Sc3NiSn2 in Pnma; r²SCAN; energy above the hull (EAH): 41 meV per atom; cohesive energy: 4.54 eV/atom; N(E_F): 0.40 per eV per atom; unrenormalised electronic heat capacity coefficient: 5.70 mJ/(mol K²); theoretical density: 5.63 g/cc; E_form (SOC): -0.661 eV/atom
2H-metallic silver (Ag); r²SCAN; energy above the hull (EAH): 4 meV per atom; cohesive energy: 2.87 eV/atom; N(E_F): 0.27 per eV per atom; unrenormalised electronic heat capacity coefficient: 0.63 mJ/(mol K²); theoretical density: 10.34 g/cc [experiment: Ag (Fm-3m): cohesive energy = 284.9 kJ/mol, or 2.953 eV per atom (enthalpy of atomisation), Sommerfeld coefficient = 0.669 mJ/(mol K²) (low-temperature linear term, rough value), density = 10.5 g/cm³ (bulk)]
CaMg12 in I4/mmm; r²SCAN; energy above the hull (EAH): 14 meV per atom; cohesive energy: 1.76 eV/atom; N(E_F): 0.33 per eV per atom; unrenormalised electronic heat capacity coefficient: 10.0 mJ/(mol K²); theoretical density: 1.74 g/cc
SrCaCuS3 in Cmcm; r²SCAN; energy above the hull (EAH): 108 meV per atom; cohesive energy: 4.40 eV/atom; N(E_F): 0.38 per eV per atom; unrenormalised electronic heat capacity coefficient: 5.40 mJ/(mol K²); theoretical density: 3.51 g/cc
K4Ce3ThS8 in R-3m; r2SCAN+rVV10; energy above the hull (EAH): 19 meV per atom; cohesive energy: 5.07 eV/atom; N(E_F): 0.61 per eV per atom; unrenormalised electronic heat capacity coefficient: 22.9 mJ/(mol K²); theoretical density: 3.99 g/cc; E_form (SOC): -2.090 eV/atom
V4MoFe3 in Pmmm; r²SCAN; energy above the hull (EAH): 53 meV per atom; cohesive energy: 4.85 eV/atom; N(E_F): 0.73 per eV per atom; unrenormalised electronic heat capacity coefficient: 13.68 mJ/(mol K²); theoretical density: 7.39 g/cc
Zn2Ga3Al6 in R-3m; r²SCAN; energy above the hull (EAH): 66 meV per atom; cohesive energy: 2.93 eV/atom; N(E_F): 0.34 per eV per atom; unrenormalised electronic heat capacity coefficient: 8.9 mJ/(mol K²); theoretical density: 4.73 g/cc
SrNiIrSn2 in P4/nmm; r²SCAN; energy above the hull (EAH): 22 meV per atom; cohesive energy: 4.48 eV/atom; N(E_F): 0.58 per eV per atom; unrenormalised electronic heat capacity coefficient: 6.85 mJ/(mol K²); theoretical density: 8.80 g/cc; E_form (SOC): -0.454 eV/atom
MgPt in Pm-3m; r²SCAN; energy above the hull (EAH): 31 meV per atom; cohesive energy: 4.58 eV/atom; N(E_F): 0.45 per eV per atom; unrenormalised electronic heat capacity coefficient: 2.14 mJ/(mol K²); theoretical density: 11.81 g/cc; E_form (SOC): -0.840 eV/atom [experiment: MgPt (P213): formation enthalpy = -157 kJ/mol (at 298 K, by solution calorimetry)]
InGaSn in I4mm; r²SCAN; energy above the hull (EAH): 143 meV per atom; cohesive energy: 2.69 eV/atom; N(E_F): 0.41 per eV per atom; unrenormalised electronic heat capacity coefficient: 2.91 mJ/(mol K²); theoretical density: 7.01 g/cc; E_form (SOC): 0.146 eV/atom
LaNi in Pnma; r²SCAN; energy above the hull (EAH): 9 meV per atom; cohesive energy: 4.55 eV/atom; N(E_F): 0.76 per eV per atom; unrenormalised electronic heat capacity coefficient: 3.58 mJ/(mol K²); theoretical density: 7.28 g/cc [experiment: LaNi (Cmcm): Sommerfeld coefficient = 5 mJ/(mol K²)]
BaCu3In2 in Cmcm; r²SCAN; energy above the hull (EAH): 165 meV per atom; cohesive energy: 3.25 eV/atom; N(E_F): 0.44 per eV per atom; unrenormalised electronic heat capacity coefficient: 6.24 mJ/(mol K²); theoretical density: 7.12 g/cc
La6C2O2N in C2/m; r²SCAN; energy above the hull (EAH): 36 meV per atom; cohesive energy: 5.99 eV/atom; N(E_F): 0.33 per eV per atom; unrenormalised electronic heat capacity coefficient: 8.6 mJ/(mol K²); theoretical density: 6.59 g/cc
Cs3Ag2PuCl9 in P-3m1; r2SCAN+U; energy above the hull (EAH): 9 meV per atom; N(E_F): 0.38 per eV per atom; unrenormalised electronic heat capacity coefficient: 13.3 mJ/(mol K²); theoretical density: 4.24 g/cc; electronic density of states N(E_F) with SO coupling: 0.40 per eV per atom
Nb3SiB in Cmcm; r²SCAN; energy above the hull (EAH): 105 meV per atom; cohesive energy: 6.68 eV/atom; N(E_F): 0.31 per eV per atom; unrenormalised electronic heat capacity coefficient: 3.60 mJ/(mol K²); theoretical density: 7.08 g/cc
La2YTe4 in Imma; r2SCAN+rVV10; energy above the hull (EAH): 51 meV per atom; cohesive energy: 5.02 eV/atom; N(E_F): 0.34 per eV per atom; unrenormalised electronic heat capacity coefficient: 5.60 mJ/(mol K²); theoretical density: 5.84 g/cc; E_form (SOC): -1.753 eV/atom
Mg3IrAg2In3 in P-62m; r²SCAN; energy above the hull (EAH): 34 meV per atom; cohesive energy: 3.02 eV/atom; N(E_F): 0.29 per eV per atom; unrenormalised electronic heat capacity coefficient: 6.03 mJ/(mol K²); theoretical density: 7.87 g/cc; E_form (SOC): -0.216 eV/atom
Ca2In3 in Fdd2; r²SCAN; energy above the hull (EAH): 60 meV per atom; cohesive energy: 2.80 eV/atom; N(E_F): 0.39 per eV per atom; unrenormalised electronic heat capacity coefficient: 4.60 mJ/(mol K²); theoretical density: 4.98 g/cc
TmAgSn in P6_3mc; r²SCAN (remark: 4f levels left out); energy above the hull (EAH): 0.0 meV per atom; N(E_F): 0.13 per eV per atom; unrenormalised electronic heat capacity coefficient: 0.87 mJ/(mol K²); theoretical density: 9.51 g/cc; E_form (SOC): -0.620 eV/atom
YB6 (yttrium hexaboride) in Pm-3m; r²SCAN; energy above the hull (EAH): 13 meV per atom; cohesive energy: 6.36 eV/atom; N(E_F): 0.11 per eV per atom; unrenormalised electronic heat capacity coefficient: 1.89 mJ/(mol K²); theoretical density: 3.73 g/cc [experiment: Sommerfeld coefficient = 2.52 mJ/(mol K²) (approximate, extrapolated, heat capacity), density = 3.64 g/cm³ (CaB6 type, prepared by boron carbide method)]
Ba2PdAuP2 in P-6m2; r2SCAN+rVV10; energy above the hull (EAH): 11 meV per atom; cohesive energy: 4.37 eV/atom; N(E_F): 0.20 per eV per atom; unrenormalised electronic heat capacity coefficient: 2.88 mJ/(mol K²); theoretical density: 7.17 g/cc; E_form (SOC): -1.070 eV/atom
CaPtGa in P6_3/mmc; r²SCAN; energy above the hull (EAH): 59 meV per atom; cohesive energy: 4.46 eV/atom; N(E_F): 0.60 per eV per atom; unrenormalised electronic heat capacity coefficient: 4.29 mJ/(mol K²); theoretical density: 8.02 g/cc; E_form (SOC): -0.912 eV/atom
Hf5MoRu4 in P4/mmm; r²SCAN; energy above the hull (EAH): 28 meV per atom; cohesive energy: 6.95 eV/atom; N(E_F): 0.42 per eV per atom; unrenormalised electronic heat capacity coefficient: 9.9 mJ/(mol K²); theoretical density: 13.51 g/cc; E_form (SOC): -0.697 eV/atom
MgHfIn2 in P4/mmm; r²SCAN; energy above the hull (EAH): 71 meV per atom; cohesive energy: 3.37 eV/atom; N(E_F): 0.44 per eV per atom; unrenormalised electronic heat capacity coefficient: 4.16 mJ/(mol K²); theoretical density: 8.22 g/cc; E_form (SOC): -0.157 eV/atom
BaNi2Cu3 in Cmcm; r²SCAN; energy above the hull (EAH): 34 meV per atom; cohesive energy: 3.82 eV/atom; N(E_F): 0.72 per eV per atom; unrenormalised electronic heat capacity coefficient: 10.14 mJ/(mol K²); theoretical density: 7.48 g/cc
Sr2Ni2GeN in Immm; r²SCAN; energy above the hull (EAH): 6 meV per atom; cohesive energy: 4.19 eV/atom; N(E_F): 0.49 per eV per atom; unrenormalised electronic heat capacity coefficient: 6.96 mJ/(mol K²); theoretical density: 5.48 g/cc
MnPt2Au in P4/mmm; r²SCAN; energy above the hull (EAH): 38 meV per atom; cohesive energy: 4.91 eV/atom; N(E_F): 0.40 per eV per atom; unrenormalised electronic heat capacity coefficient: 3.76 mJ/(mol K²); theoretical density: 17.13 g/cc; E_form (SOC): -0.403 eV/atom
Hf3FeC in Cmcm; r²SCAN; energy above the hull (EAH): 112 meV per atom; cohesive energy: 6.70 eV/atom; N(E_F): 0.64 per eV per atom; unrenormalised electronic heat capacity coefficient: 7.50 mJ/(mol K²); theoretical density: 12.21 g/cc; E_form (SOC): -0.436 eV/atom
Zr6O in P-31c; r²SCAN; energy above the hull (EAH): 0.0 meV per atom; cohesive energy: 6.16 eV/atom; N(E_F): 0.43 per eV per atom; unrenormalised electronic heat capacity coefficient: 7.14 mJ/(mol K²); theoretical density: 6.54 g/cc
AgNb4P2S20 in C2/c; r2SCAN+rVV10; energy above the hull (EAH): 0.0 meV per atom; cohesive energy: 4.34 eV/atom; N(E_F): 0.12 per eV per atom; unrenormalised electronic heat capacity coefficient: 7.6 mJ/(mol K²); theoretical density: 3.26 g/cc
Sn2Se2S in Immm; r2SCAN+rVV10; energy above the hull (EAH): 90 meV per atom; cohesive energy: 3.47 eV/atom; N(E_F): 0.34 per eV per atom; unrenormalised electronic heat capacity coefficient: 4.00 mJ/(mol K²); theoretical density: 5.56 g/cc; E_form (SOC): -0.384 eV/atom
ScRhZn2 in Pmmn; r²SCAN; energy above the hull (EAH): 66 meV per atom; cohesive energy: 3.71 eV/atom; N(E_F): 0.45 per eV per atom; unrenormalised electronic heat capacity coefficient: 4.24 mJ/(mol K²); theoretical density: 7.60 g/cc